Simulation summary

| Compound | Symmetry | expt. | Theory | Remark | Result |
|---|---|---|---|---|---|
| Nb3TeI7 | P3m1 | - | HSE06 hybrid DFT | - | theoretical lowest direct bandgap 1.17 eV |
| Li2Mn3(BO3)3 | P1 | - | r2SCAN+U | - | theoretical lowest direct bandgap 1.01 eV |
| monoclinic K₂InPuCl₈ | P2/m, monoclinic | - | HSE06 hybrid DFT | - | theoretical lowest direct bandgap 3.45 eV |
| α-tellurium(IV) oxide | - | smallest direct gap = 3.79 eV (alpha-TeO2 (paratellurite), powder, diffuse reflectance spectroscopy), optical gap = 3.75 eV (α) | HSE06 hybrid DFT | - | theoretical lowest direct bandgap 4.22 eV; theoretical SOC-corrected band gap 4.06 eV; theoretical SOC-corrected minimum direct gap 4.12 eV |
| alpha-cesium fluorosulfinate | - | - | HSE06 hybrid DFT | - | theoretical lowest direct bandgap 6.20 eV; theoretical SOC-corrected band gap 6.18 eV |
| ZnAl2Br8 | C2/m | - | HSE06 hybrid DFT | - | theoretical lowest direct bandgap 4.60 eV; theoretical SOC-corrected band gap 4.55 eV |
| orthorhombic zinc diselenite | Pbcn, orthorhombic | - | r2SCAN meta-GGA | - | theoretical lowest direct bandgap 3.51 eV |
| orthorhombic Bi₂TeO₆ | Cmce, orthorhombic | - | HSE06 hybrid DFT | - | theoretical lowest direct bandgap 2.86 eV; theoretical SOC-corrected band gap 2.82 eV |
| monoclinic Cs₂Pb₂TeSe₂ | C2/m, monoclinic | - | r2SCAN+rVV10 | - | theoretical lowest direct bandgap 0.46 eV; theoretical SOC-corrected band gap 0.28 eV |
| RaSr3F8 | Pm-3m | - | r2SCAN meta-GGA | - | theoretical lowest direct bandgap 7.17 eV; theoretical SOC-corrected band gap 6.60 eV |
| monoclinic KMnO₂ | P2₁/m, monoclinic | - | HSE06 hybrid DFT | - | theoretical lowest direct bandgap 3.92 eV |
| ZnMnIn2Br6 | P1 | - | HSE06 hybrid DFT | - | theoretical lowest direct bandgap 4.02 eV |
| Ca3RuO6 | P21/c | - | HSE06 hybrid DFT | - | theoretical lowest direct bandgap 1.09 eV |
| cubic KCaCoH₆ | F-43m, cubic | - | HSE06 hybrid DFT | - | theoretical lowest direct bandgap 4.38 eV; theoretical SOC-corrected band gap 4.32 eV |
| tetragonal zinc indium telluride | I-42m, tetragonal | ZnIn2Te4 (I-4): band gap = 1.4 eV (indirect, photoconductivity); ZnIn2Te4 (phase not stated): smallest direct gap = 1.9 eV (85 K, unpolarized reflection) | r2SCAN+rVV10 | - | theoretical lowest direct bandgap 1.10 eV; theoretical SOC-corrected band gap 0.84 eV |
| trigonal rubidium hexafluoroplatinate(IV) | P-3m1, trigonal | - | GW (G0W0@r2SCAN) | - | theoretical lowest direct bandgap 7.13 eV; quasi-particle pole strength at the valence band top 0.81; CBM quasiparticle weight Z 0.82; theoretical SOC-corrected band gap 6.89 eV; theoretical SOC-corrected minimum direct gap 6.91 eV |
| trigonal TbDyO₂Se | P3m1, trigonal | - | HSE06 hybrid DFT | 4f levels left out | theoretical lowest direct bandgap 3.35 eV |
| monoclinic TlHgBrF₂ | P2₁/m, monoclinic | - | HSE06 hybrid DFT | - | theoretical lowest direct bandgap 2.84 eV; theoretical SOC-corrected band gap 2.54 eV; theoretical SOC-corrected minimum direct gap 2.79 eV |
| tetragonal Cs₂NpF₈ | I4/mmm, tetragonal | - | HSE06 hybrid DFT | - | theoretical lowest direct bandgap 3.25 eV |
| triclinic AgPuH₂Br₈ | P-1, triclinic | - | HSE06 hybrid DFT | - | theoretical lowest direct bandgap 0.85 eV |
| monoclinic InHS | C2/m, monoclinic | - | HSE06 hybrid DFT | - | theoretical lowest direct bandgap 2.55 eV; theoretical SOC-corrected band gap 2.55 eV |
| monoclinic CsKCdCl₄ | P2₁/m, monoclinic | - | HSE06 hybrid DFT | - | theoretical lowest direct bandgap 5.27 eV; theoretical SOC-corrected band gap 5.27 eV |
| Gd2Si2O7 | P21/c | - | HSE06 hybrid DFT | - | theoretical lowest direct bandgap 6.43 eV; theoretical SOC-corrected band gap 6.27 eV |
| trigonal RaPtTeO₆ | P312, trigonal | - | HSE06 hybrid DFT | - | theoretical lowest direct bandgap 3.92 eV; theoretical SOC-corrected band gap 3.72 eV; theoretical SOC-corrected minimum direct gap 3.72 eV |